Simulation summary

According to r2SCAN+rVV10, CoPt₂Se₆ (space group #12) has a volume of 20.9 Å³/atom. According to r2SCAN+D4, Bi2TeSe5 (space group P21/m) has a volume of 32.6 Å³/atom. According to r2SCAN+U, Cu2Co5O8 (space group P2/m) has a volume of 10.4 Å³/atom. At the r²SCAN level, LiCrHfS₄ (space group #74) shows a volume of 19.6 Å³/atom. According to r2SCAN+rVV10, CrMoSe₄ (space group #187) has a volume of 20.6 Å³/atom. According to r²SCAN, Ta3Ru4Ge (space group Pmmm) has a volume of 15.2 Å³/atom. According to r²SCAN, ordered Mg₁.₅Hg₀.₅Pt₃Ga (space group #123) has a volume of 15.4 Å³/atom. At the r2SCAN+SOC level, Lu₂Se₃ (space group #164) shows a volume of 28.0 Å³/atom. At the PBEsol level, LaNiSn₂ (space group #63) (-0.8% biaxial strain in the (001) plane) shows a volume of 22.6 Å³/atom. According to r2SCAN+SOC, ordered BaAg₂ZnSi₀.₅Ge₀.₅ (space group #25) (1 + 1 superlattice) has a volume of 22.9 Å³/atom. According to r²SCAN, Al₂O₃ (space group #160) (+2.4% biaxial strain in the (10-10) plane) has a volume of 9.3 Å³/atom. When unstrained Al2O3 (R-3c) is measured, the volume is 8.50 Å³/atom (diffraction). According to r²SCAN, Sr₂MnGa₂O₆ (space group #166) (at 5 GPa) has a volume of 13.4 Å³/atom.